Computed values

Formula, Space group, Case, Method, Remark, Result, expt.
PdHf₂, I4/mmm, under biaxial strain of -1% in the (001) plane, DFT-r2SCAN, -, min. optical phonon freq. at Γ (imag. as negative) 112.3 cm-1, -
VO, Immm, -, PBE+U, -, enthalpy of formation -2.07 eV per atom, VO (Fm-3m): formation enthalpy = -426.8 kJ/mol (298 K)
VO2(OH), Cc, -, a switching path (energies and Berry phases in r²SCAN+D4), -, theoretical polarization switching field 24.4 MV/cm, -
CrSCl, I4₁md, -, DFT-PBE, -, maximum magnetic moment on an individual atom 2.72 μ_B; saturation magnetic polarisation Js 0.57 T; FM stabilisation energy against the most favourable competing order 28 meV per magnetic atom, -
PtRhMgSc, P4₂/mmc, -, DFT-r2SCAN, -, average volume per atom 16.1 Å³/atom, -
Ti2ON2, Iba2, Al on Ti's site, "the study of a defect (r²SCAN, against HSE06's band edges)", -, mid-gap defect formation energy in the most favourable chemical-potential limit 1.47 eV, -
LiSbO3, Pnna, -, DFT-HSE06, -, theoretical min. direct gap 4.38 eV; calculated density 5.43 g/cc; formation energy with respect to competing phases -56 meV/atom, -
GaLiSe₂, I-42d, -, DFT-HSE06, -, theoretical band-gap energy 3.22 eV, "band gap = 3.3 eV (powder, diffuse reflectance)"
AlIn₃P₄, P3m1, -, DFT-PBEsol, -, calculated density 4.270 g/cc; mean distance to the closest neighbouring atom 2.473 Å; unit-cell parameter a 4.074 Å; lattice parameter c 13.40 Å; mean distance between the indium site and the 4 closest atoms 2.526 Å, -
GaInAsSb, P4mm, -, DFT-PBEsol, -, min. optical phonon freq. at Γ (imag. as negative) 21.52 cm-1, -
NbCd₂AgF₆, P-31m, -, r²SCAN+rVV10, -, average volume per atom 15.4 Å³/atom, -
tetragonal TiPbO₃, -, -, r²SCAN+rVV10, -, average volume per atom 12.6 Å³/atom, volume = 12.63 Å³/atom (diffraction)
MoAl4, Im-3m, -, DFT-r2SCAN, -, net magnetization 0.00 Bohr magnetons per atom, -
TlPt2S3, P-3m1, -, r²SCAN+rVV10, -, lowest optical phonon frequency at Γ 50 cm-1; highest phonon frequency at Γ with the non-analytical term correction 356 cm-1, -
Al₂AsSb, P-4m2, "under biaxial strain of +2% in the (001) plane, other dimensions fixed", HSE03, -, theoretical minimum direct band gap 1.198 eV, -
PmKF₄, P4/mmm, -, DFT-HSE06, 4f levels left out, theoretical band-gap energy 8.91 eV, -
Zn₂EuSi₂, I4/mmm, -, DFT-r2SCAN, -, net magnetization 1.39 Bohr magnetons per atom, -
ZnNa₂S₂, P-4m2, -, DFT-r2SCAN, -, calculated density 3.01 g/cc; formation energy with respect to competing phases 66 meV/atom; atomisation energy per atom 3.02 eV per atom, -
O3-ScNaO₂, R-3m, under biaxial strain of -1% in the (0001) plane, DFT-PBEsol, without LO-TO splitting, ω_max(Γ) 539 cm-1, -
AlLi₂Cl₅, P2₁, -, r²SCAN+rVV10, without LO-TO splitting, ω_max(Γ) 520 cm-1, -
tetragonal Pt₂Si, -, at a pressure of 3 GPa, SevenNet-l3i5 (machine-learned potential), doubtful: this method may have relaxed the cell to another structure than the given one, min. optical phonon freq. at Γ (imag. as negative) 132.3 cm-1, -
TiZrAs, I4/mmm, -, DFT-r2SCAN, -, enthalpy of formation -1.10 eV per atom, -
NiLaN, P4₂/mmc, -, DFT-PBEsol, -, logarithmic average phonon frequency ω_log 17.3 meV; London magnetic penetration depth of the defect-free crystal 114 nm; coherence length ξ of the defect-free superconductor 811 nm; λ × mean-squared phonon energy 248 meV², -
Al₂PSb, P-4m2, uniaxially strained by +1.5% along [001], DFT-PBEsol, -, unit-cell parameter a 4.081 Å; lattice parameter c 5.901 Å; calculated density 3.492 g/cc; mean distance to the closest neighbouring atom 2.474 Å; shortest P–X distance (X in the first shell) 2.426 Å; longest P–neighbour distance in the first coordination sphere 2.426 Å, -